Calculated properties

monoclinic Sn3Ir2Ca2 (space group No. 12) was studied in r²SCAN, where its volume equals 22.4 Å^3/atom.
The (100) surface of Ti4MoC4 (space group I4/m) (6.8 Å film) was studied in r²SCAN, where its work function φ equals 3.79 eV.
Within r²SCAN, Sc2Pd4GaSn (space group R-3m) is found to have a spectral extent of optical hyperbolicity of 0.00 eV and an average interband contribution to Im(ε) in the 800–2500 nm range of 29.
Within r²SCAN, cubic ScRb3F6 (space group No. 225) is found to have an E_f of -3.52 eV atom⁻¹.
Within r²SCAN, tetragonal MgCaP (space group No. 139) is found to have an ε2 at 0.5 eV excluding the intraband (Drude) term of 1.6, an ε2 at 0.75 eV excluding the intraband (Drude) term of 1.5, an ε2 at 1 eV excluding the intraband (Drude) term of 2.0, an ε2 at 1.25 eV excluding the intraband (Drude) term of 4.5, an ε2 at 1.5 eV excluding the intraband (Drude) term of 5.7 and an ε2 at 2 eV excluding the intraband (Drude) term of 9.9.
tetragonal CoGdSi3 (space group No. 107) was studied in r²SCAN, where its volume equals 15.6 Å^3/atom.
Within HSE06, monoclinic Sn3Rb2Br8 (space group No. 12) is found to have a computed band gap of 3.27 eV.
Within MACE-MPA-0 (machine-learned potential), tetragonal AgSrBaSbO6 (space group No. 82) is found to have an ω_max(Γ) of the simulation cell of 609.8 cm-1.
monoclinic NbOI2 (space group No. 5) was studied in HSE06 with spin–orbit coupling, where its undoped thermopower S at 900 K with relaxation time inversely proportional to the DOS equals -745 μV/K.
Within r²SCAN, tetragonal In2Pt9Ti (space group No. 123) is found to have an average interband contribution to Im(ε) in the 800–2500 nm range of 37.
Within r²SCAN, rhombohedral ZnPtNiLa (space group No. 160) is found to have a bandgap calculated with spin–orbit coupling (SOC) of 0.00 eV.
Ba2GeO4 (space group P21/c) was studied in r²SCAN, where its conduction-band effective mass at 31° from the normal to the (001) plane equals 0.39 m_0, its me* (31° from [100]) equals 0.44 m_0 and its effective electron mass in the b direction equals 0.45 m_0.
triclinic C24H34N2O10 (space group No. 2) was studied in r2SCAN+rVV10, where its E(VB) − E(VB−1) equals 0.34 eV.
Zr2AuAg (space group Pmmm) was studied in r²SCAN, where its E_f equals -0.27 eV atom⁻¹.
crystalline Zr3TaN4 on amorphous ZrO2 was studied in r2SCAN with HSE06 band edges (remark: a learned potential made the glass; doubtful), where its Schottky barrier to the valence band equals 4.34 eV.
The (10-17) surface of rhombohedral Bi2GeTe4 (space group No. 160) was studied in r2SCAN+rVV10 (remark: may be polar), where its surface energy γ equals 0.43 J m⁻².
Within PET-OMat-S (machine-learned potential), cubic Pd3PuC (space group No. 221) is found to have a G_VRH of 13.66 GPa, a Young's modulus (Voigt–Reuss–Hill average) of 39.79 GPa, a stiffness matrix element C11 of 209.8 GPa, a stiffness matrix element C12 of 125.4 GPa, a stiffness matrix element C44 of 4.85 GPa and a Hill-averaged Poisson ratio of 0.457.
Within r²SCAN, hexagonal MnTiC (space group No. 189) is found to have an unsigned quadrupole coupling constant (QCC) of Mn of 39.0 MHz and a highest Mn NQR frequency of 11.7 MHz.
Y2Pt5Cu2Au (space group P4/mbm) was studied in r²SCAN, where its plasma frequency equals 3.27 eV, its vF,rms equals 4.12 ×10⁵ m/s, its ρ·λ equals 20.4 ×10⁻¹⁶ Ω m², its lowest plasma frequency ωp equals 3.05 eV, its maximum Drude plasma frequency equals 3.67 eV and its ρλ product along the best axis equals 16.8 ×10⁻¹⁶ Ω m².
Within r2SCAN with spin–orbit coupling, cubic PtNi7 (space group No. 225) is found to have a local orbital moment on Pt for spin quantisation along the a axis of 0.065 μ_B.
Within r²SCAN, tetragonal Sn4NiPd (space group No. 123) is found to have an ab-plane electron-phonon resistivity at 300 K of 11.41 μΩ cm, a phonon-limited resistivity along the c axis at 300 K of 11.78 μΩ cm, an electron-phonon coupling constant λ of 0.367 and an electron MFP at 300 K of 11.21 nm.
ZrH in contact with β-Ga2O3 (001) was studied in r2SCAN with HSE06 band edges (remark: this method failed its lab check), where its Schottky barrier to the conduction band equals -0.16 eV and its Schottky barrier to the valence band equals 4.34 eV.
Within r2SCAN+D3(BJ), orthorhombic HgMg7O8 (space group No. 65) is found to have a computed band gap of 1.57 eV.
Zr4FeCu3 (space group P4/mmm) was studied in HSE06, where its magnetic moment equals 0.27 Bohr magnetons per atom.
Ac2CrAlO6 (space group P4/mmm) was studied in r²SCAN (remark: not the ground state), where its stiffness matrix element C33 equals 360.4 GPa, its stiffness matrix element C44 equals 136.1 GPa, its highest spin moment of any atom equals 2.487 μ_B, its Hill-averaged Poisson ratio equals 0.234, its polycrystalline longitudinal sound velocity equals 6.491 km/s and its speed of sound (shear waves, polycrystal) equals 3.823 km/s.
cubic ZnMg3S4 (space group No. 215) (600 K) was studied in r²SCAN, where its phonon frequency at 50% of cumulative κ_lat (grain size 100 nm) equals 85 cm-1 and its phonon frequency at 90% of cumulative κ_lat (grain size 100 nm) equals 186 cm-1.
The (001) surface of orthorhombic CdAsP (space group No. 24) (terminated by 2 As over P and, on the other side, terminated by P over 2 Cd) was studied in r²SCAN, where its average surface formation energy equals 0.63 J m⁻², its energy of occupied surface states above the valence band maximum equals 0.12 eV, its offset of the empty surface band minimum below the bulk CBM equals 0.52 eV and its average isotropic surface stress (positive = tensile) equals 0.6 N/m.
Within r²SCAN, the (100) surface of cubic Pd3CdO4 (space group No. 223) (terminated by a half-occupied layer of CdPd2 over PdO4) is found to have a work function φ of 4.30 eV.
Within PBEsol+U, monoclinic CuAgF4 (space group No. 14) (remark: without LO-TO splitting) is found to have a maximum zone-center phonon frequency (no LO-TO splitting) of 507 cm-1.
monoclinic La5BaP6 (space group No. 12) was studied in r2SCAN+rVV10, where its Bader volume averaged over Ba sites equals 26.2 Å^3, its Bader volume averaged over La sites equals 22.8 Å^3 and its Bader volume averaged over P sites equals 34.0 Å^3.
Within r²SCAN, monoclinic TaZrLaN3 (space group No. 11) is found to have a DOS(EF) of 0.29 per eV per atom.
Measurements on FeNi (P4/mmm) find a volume of 11.49 Å³/atom (diffraction). tetragonal FeNi (space group No. 131) (input space group Pmmm, No. 47) was studied in EAM (force field), where its volume equals 11.3 Å^3/atom.